r²SCAN+rVV10 predicts that Bi2Hf (Fmmm) has an atomic volume of 28.1 Å^3/atom.

r²SCAN+U predicts that F6K2RbV (P2_1/c) has an atomic volume of 17.4 Å^3/atom.

PET-OMAD-S (machine-learned potential) gives Pt2ScY (P4/mmm) an atomic volume of 18.9 Å^3/atom.

DFT-r2SCAN predicts that AgAu2Ba8P (P2/m) has an atomic volume of 49.1 Å^3/atom.

DFT-r2SCAN gives zircon-type CrO4Tm (remark: doubtful) an atomic volume of 12.9 Å^3/atom. Measurements on it find a volume of 12.74 Å³/atom (diffraction).

DFT-r2SCAN gives Ni5Pt6 (P1) an atomic volume of 13.5 Å^3/atom.

DFT-r2SCAN predicts that YMg2In (F-43m) has an atomic volume of 24.0 Å^3/atom.

DFT-r2SCAN gives CaYPd5As2 (P4/mmm) an atomic volume of 17.9 Å^3/atom.

r²SCAN+rVV10 gives Sn3CdO4 (Amm2) an atomic volume of 16.8 Å^3/atom.

DFT-PBEsol gives ordered In0.2Ga0.8Bi (I-4m2) an atomic volume of 33.0 Å^3/atom.

DFT-PBEsol gives Cl6GaRu (R-3) (+3% (0001) biaxial strain) an atomic volume of 21.0 Å^3/atom.

DFT-r2SCAN predicts that Pt5Si3Sr (Cmcm) has an atomic volume of 17.4 Å^3/atom.

DFT-PBEsol predicts that NaMgAs (F-43m) has an atomic volume of 22.8 Å^3/atom. When NaMgAs (P4/nmm) is measured, the volume is 23.26 Å³/atom (diffraction).

DFT-r2SCAN gives N4Y3Zr2 (P-3m1) an atomic volume of 15.2 Å^3/atom.

CAM-B3LYP gives corundum-type Ga2O3 an atomic volume of 9.6 Å^3/atom. In the lab, Ga2O3 (C2/m) shows a volume of 10.44 Å³/atom (273 K, diffraction).

DFT-r2SCAN predicts that Ta4GaC2P (P-6m2) has an atomic volume of 13.9 Å^3/atom.

DFT-r2SCAN gives AgAu3Hf2 (P4mm) an atomic volume of 18.4 Å^3/atom.

PET-MAD-S 1.6 (machine-learned potential) gives BaAlInPo4 (I222) an atomic volume of 39.5 Å^3/atom.

DFT-r2SCAN gives CuMgNi (Imma) an atomic volume of 13.4 Å^3/atom.

DFT (LDA) gives Br4InK3 (I4/mmm) (+2.4% (001) biaxial strain) an atomic volume of 34.0 Å^3/atom.

DFT-r2SCAN gives Cr2NaO8Y (I-4m2) an atomic volume of 13.2 Å^3/atom.

r²SCAN+U+rVV10 gives Br2Ca2CuO2 (I4/mmm) an atomic volume of 18.2 Å^3/atom. In the lab, Br2Ca2CuO2 (I4/mmm) shows a volume of 18.52 Å³/atom (diffraction).

DFT-r2SCAN gives Sc4CoRu2Ga (R-3m) an atomic volume of 16.7 Å^3/atom.

DFT-HSE06 gives Ir2TiVY (I-4m2) an atomic volume of 18.3 Å^3/atom.